DFT results

Pt2Cu2Al (I4/mmm, no. 139) by r²SCAN → cell volume per atom 13.3 Å3/atom
Mo3Al2Si4 (C2) by r²SCAN → imaginary part of the interband dielectric function at 3 eV 18, imaginary part of the interband dielectric function at 5 eV 20
sulvanite-type copper tantalum telluride by r²SCAN → cell parameter a 5.961 angstrom; vs measured: a = 5.928 Å (powder, X-ray diffraction)
Ba2Li2STeF2 (P4mm, no. 99) by rev-vdW-DF2 → E_onset (α = 10 μm⁻¹) 3.741 eV, optical reflectance for 589 nm light 15.97 %, refractive index at 589 nm 2.331, extinction coefficient κ (λ = 589 nm) 0.000, refractive index at 193 nm 1.612, extinction coefficient κ (λ = 193 nm) 1.541
magnesium sulphate (MgSO4) (I4_1/a, no. 88), (001) surface by r²SCAN → specific surface energy 0.09 J/m^2
Cs3NbO4 (Imm2, no. 44) by r²SCAN → cell volume per atom 26.2 Å3/atom
Ag2BeGeS4 (I-4, no. 82), Al_{Ge}, at the chemical potential limit most favorable to the defect by r2SCAN with HSE06 band edges → formation energy at the VBM for charge state +1 1.39 eV, formation energy at the VBM for charge state 0 1.21 eV, formation energy at the VBM for charge state -1 1.40 eV
Yb2Zn(SO4)2(TeO3)2 (P-1) by r²SCAN → energy above hull (E_hull) 0.0 meV/atom, E_coh 4.61 eV atom⁻¹, ρ 5.30 g cm⁻³, formation enthalpy with spin-orbit coupling -1.963 eV atom⁻¹
ZrPtSn (F-43m, no. 216) by r²SCAN → powder SHG coefficient 45.0 pm/V, d_max for E(2ω) ∥ E(ω) 61.4 pm/V, refractive index 3.949, Miller's delta 0.014 pm/V
Be2PbS3 (P-3m1, no. 164) by GGA-PBEsol → cell volume per atom 15.9 Å3/atom
LaPtGa (Pnma, no. 62), (100) surface, La termination above Ga by r²SCAN → mean of the two principal surface stresses (tension positive) 1.3 N/m
Ge3Te2Se (Pmmn, no. 59) by HSE06+SOC → thermopower S (undoped, c direction, 300 K) -426 μV K⁻¹
MoP5O15 (P21/m) by r2SCAN+U+rVV10 → number of 4d electrons per molybdenum atom in filled states 3.7, centre of gravity of the occupied Mo 4d states with respect to the top of the valence band -3.77 eV, number of 3p electrons per phosphorus atom in filled states 1.1, centre of gravity of the occupied P 3p states with respect to the top of the valence band -6.44 eV, number of 2p electrons per oxygen atom in filled states 4.8, centre of gravity of the occupied O 2p states with respect to the top of the valence band -3.86 eV
Ge2B2O7 (C2/m, no. 12), (100) surface by r²SCAN → specific surface energy 0.29 J/m^2
ordered Cs1.5Na0.5Te (Ibam, no. 72) by r2SCAN+rVV10 → calculated VBM–CBM gap 2.27 eV
Ga3AlNSb3 (Pmm2, no. 25) by HSE → average DOS within approximately ±0.2 eV of the Fermi level 0.056 states/eV per atom
BaCuScS3 (Cmcm) by r²SCAN → modulus of the copper nuclear quadrupole coupling e²Qq/h 4.42 MHz, Cu NQR frequency ν_NQR (highest line) 2.26 MHz, Sc-site V_zz 0.92 ×10²¹ V/m², η_Q(Sc) 0.29, modulus of the scandium nuclear quadrupole coupling e²Qq/h 4.92 MHz, Sc NQR frequency ν_NQR (highest line) 1.04 MHz
CrCu3 (Pmmn, no. 59), ε_biax = -2% in the (001) plane by PBEsol+DMFT → largest lasting magnetic moment of any d shell in the paramagnetic regime 3.917 Bohr magnetons, maximum short-time (τ = 0) d-shell moment 4.064 Bohr magnetons
BaMn2In2 (I4/mmm) by HSEsol → calculated VBM–CBM gap 0.00 eV
Na5IrO6 (C2/m) by r²SCAN → cell volume per atom 11.8 Å3/atom
BaAu2SnS4 (C222_1, no. 20) by HSE06+SOC → σ_a/τ (undoped, 900 K) 0.00054 ×10¹⁸ per Ω m s, intrinsic σ/τ along b at 900 K 0.00050 ×10¹⁸ per Ω m s, ratio of c-axis electrical conductivity to relaxation time at 900 K without doping 0.00073 ×10¹⁸ per Ω m s
SrAg6In2 (P4/mmm) by r²SCAN → bulk modulus 63 GPa
MoN2 (P63/mmc), +2.4% uniaxial strain along [1-100] by optB86b-vdW → calculated VBM–CBM gap 0.99 eV
Sc3MgN (Pm-3m, no. 221) by r²SCAN → formation energy from the elements -0.90 eV atom⁻¹